| formula | space group | system | functional | result | experimental value |
|---|---|---|---|---|---|
| perovskite SnBaO3 | - | - | r2SCAN, harmonic | upper bound over lower bound of the lowest forbidden phonon frequency range (DFT-r2SCAN, 1 if there is none) 1.12; zero-point energy (ZPE) calculated with r2SCAN 54.2 meV/atom; S_vib(298 K, r2SCAN) 120.0 J/(mol K); octahedral rotation mode frequency (r2SCAN, negative means imaginary) 77 cm^-1 | - |
| orthorhombic HgNaAsO4 | Cmcm | - | r2SCAN, harmonic | upper bound over lower bound of the lowest forbidden phonon frequency range (DFT-r2SCAN, 1 if there is none) 1.04; zero-point energy (ZPE) calculated with r2SCAN 61.7 meV/atom; S_vib(298 K, r2SCAN) 179.2 J/(mol K) | - |
| rhombohedral magnesium titanium nitride Mg7Ti9N16 | R-3m | - | r2SCAN, harmonic | upper bound over lower bound of the lowest forbidden phonon frequency range (DFT-r2SCAN, 1 if there is none) 1; zero-point energy (ZPE) calculated with r2SCAN 75.7 meV/atom; S_vib(298 K, r2SCAN) 461 J/(mol K) | - |
| tetragonal ruthenium osmium aluminum germanide RuOs2Al2Ge3 | P-4n2 | - | r2SCAN, harmonic | upper bound over lower bound of the lowest forbidden phonon frequency range (DFT-r2SCAN, 1 if there is none) 1.15; zero-point energy (ZPE) calculated with r2SCAN 39.6 meV/atom; S_vib(298 K, r2SCAN) 230.4 J/(mol K) | - |
| Ir2Sn3 | P63/mmc | - | r2SCAN, harmonic | upper bound over lower bound of the lowest forbidden phonon frequency range (DFT-r2SCAN, 1 if there is none) 1; zero-point energy (ZPE) calculated with r2SCAN 23.5 meV/atom; S_vib(298 K, r2SCAN) 198.5 J/(mol K) | - |
| monoclinic Sc5O5N | C2/m | - | r2SCAN, harmonic | upper bound over lower bound of the lowest forbidden phonon frequency range (DFT-r2SCAN, 1 if there is none) 1.03; zero-point energy (ZPE) calculated with r2SCAN 66.1 meV/atom; S_vib(298 K, r2SCAN) 178 J/(mol K) | - |
| orthorhombic PbCa23Ge4O32 | Cmmm | - | r2SCAN, harmonic | upper bound over lower bound of the lowest forbidden phonon frequency range (DFT-r2SCAN, 1 if there is none) 1; zero-point energy (ZPE) calculated with r2SCAN 58.3 meV/atom; S_vib(298 K, r2SCAN) 1170 J/(mol K) | - |
| triclinic SnTiCa2Si2O10 | P-1 | element: Ca | r2SCAN, harmonic | upper bound over lower bound of the lowest forbidden phonon frequency range (DFT-r2SCAN, 1 if there is none) 1.15; zero-point energy (ZPE) calculated with r2SCAN 80.3 meV/atom; S_vib(298 K, r2SCAN) 267 J/(mol K); r2SCAN Ca-projected mean phonon frequency ⟨ω⟩ 197 cm^-1; ⟨F⟩_Ca (r²SCAN) 122 N/m; RMS displacement of Ca along one axis at 0 K (r2SCAN) 0.0556 Å | - |
| spinel Rh2MgO4 | Fd-3m | - | r2SCAN, harmonic | upper bound over lower bound of the lowest forbidden phonon frequency range (DFT-r2SCAN, 1 if there is none) 1.12; zero-point energy (ZPE) calculated with r2SCAN 74.2 meV/atom; S_vib(298 K, r2SCAN) 106.4 J/(mol K) | - |
| monoclinic V-Ni compound V3Ni7 | C2/m | - | r2SCAN, harmonic | upper bound over lower bound of the lowest forbidden phonon frequency range (DFT-r2SCAN, 1 if there is none) 1; zero-point energy (ZPE) calculated with r2SCAN 39.6 meV/atom; S_vib(298 K, r2SCAN) 264 J/(mol K); C_V per unit volume at 298 K (r²SCAN, harmonic) 3.422 MJ/(m³·K) | - |
| chalcopyrite InLiSe2 | - | - | r2SCAN, harmonic | upper bound over lower bound of the lowest forbidden phonon frequency range (DFT-r2SCAN, 1 if there is none) 1.27; zero-point energy (ZPE) calculated with r2SCAN 33.1 meV/atom; S_vib(298 K, r2SCAN) 141.2 J/(mol K) | InLiSe2 (Pna21): standard entropy = 146.6 J/(mol K) (298.15 K, adiabatic calorimetry) |
| Ti4Au4N3 | R-3m | - | r2SCAN, harmonic | upper bound over lower bound of the lowest forbidden phonon frequency range (DFT-r2SCAN, 1 if there is none) 1.31; zero-point energy (ZPE) calculated with r2SCAN 50.9 meV/atom; S_vib(298 K, r2SCAN) 314 J/(mol K) | - |